Calculations on C₁₅H₁₅Br₂Cu₂N₃O₃ in P1̄, #2 with r²SCAN+rVV10 yield a calculated VBM–CBM gap of 1.21 eV. Calculations on NaTiI4 in P2/m with HSE06 yield a calculated VBM–CBM gap of 2.41 eV. Calculations on Cs2TeBr4I2 in I4/mmm with HSE06 yield a calculated VBM–CBM gap of 2.29 eV. When Cs2TeBr4I2 (alloy, Fm-3m) is measured, the optical gap is 1.73 eV (300 K, UV-visible absorption onset). With r2SCAN, we obtain for Ti₅VCrBi in P4/mmm, #123 a calculated VBM–CBM gap of 0.00 eV. Calculations on LiB₆ in Pm3̄m, #221 with r2SCAN yield a calculated VBM–CBM gap of 0.00 eV. Calculations on ZrTi₄N in C2/c, #15 with HSE06 yield a calculated VBM–CBM gap of 0.00 eV. With HSE06, we obtain for In₂Al₆AsPSb₆ in Cm, #8 (-4.5% equibiaxial strain in (001)) a calculated VBM–CBM gap of 0.47 eV. Calculations on Cs₂Pr₂PaSe₆ in C2/m, #12 with HSE06 (remark: 4f levels left out) yield a calculated VBM–CBM gap of 2.01 eV. Calculations on CsBaAs in P4/nmm, #129 with LDA yield a calculated VBM–CBM gap of 0.55 eV. Calculations on a (100)-oriented Zn₂SnGeAs₄ surface in I4̄, #82 (11.5 Å thick layer) with HSEsol yield a calculated VBM–CBM gap of 0.87 eV. With r2SCAN, we obtain for ilmenite NaSbO3 in R-3 a calculated VBM–CBM gap of 3.61 eV. Measurements on it find a band gap of 3.6 eV (ilmenite). With HSE06, we obtain for Ca₃ThPu₂N₆ in C2/m, #12 a calculated VBM–CBM gap of 1.32 eV. Calculations on Ba₂PmUO₆ in Fm3̄m, #225 with HSE06 (remark: 4f levels left out) yield a calculated VBM–CBM gap of 3.98 eV. With r2SCAN, we obtain for Cs₃Au₃Ga in C2/m, #12 a calculated VBM–CBM gap of 0.00 eV. Calculations on InBi in Fm-3m with HSE06 yield a calculated VBM–CBM gap of 0.00 eV. With HSE06, we obtain for a (100)-oriented Ag₂CuInS₄ surface in I4̄, #82 (5.6 Å thick layer) a calculated VBM–CBM gap of 1.71 eV. With HSE06, we obtain for C₁₇H₁₂FNO₃ in P2₁, #4 a calculated VBM–CBM gap of 3.63 eV. Calculations on Cs₂InBiI₆ in R3, #146 (+1.5% shear deformation between [11̄00] and [0001]) with LDA (remark: doubtful: the cells may differ in a second way, such as a distortion that only some of them made, so their differences needn't come from the stated change) yield a calculated VBM–CBM gap of 0.42 eV. With DD-RSH-CAM, we obtain for KTlI2 in R3m (+3% uniaxial strain along [11-20]) a calculated VBM–CBM gap of 4.50 eV. Calculations on LaMgAu₂Zn₂ in P3̄m1, #164 with r2SCAN yield a calculated VBM–CBM gap of 0.00 eV. Calculations on RbBeGaBr₄ in P2₁/m, #11 with HSE06 yield a calculated VBM–CBM gap of 3.99 eV. Calculations on CsNpF8 in P4/nmm with HSE06 yield a calculated VBM–CBM gap of 3.44 eV. Calculations on RbAgSe in P63/mmc (on the lattice of RbAgS) with SCAN yield a calculated VBM–CBM gap of 0.53 eV. With r2SCAN, we obtain for VAu₆In in P4/mmm, #123 a calculated VBM–CBM gap of 0.00 eV.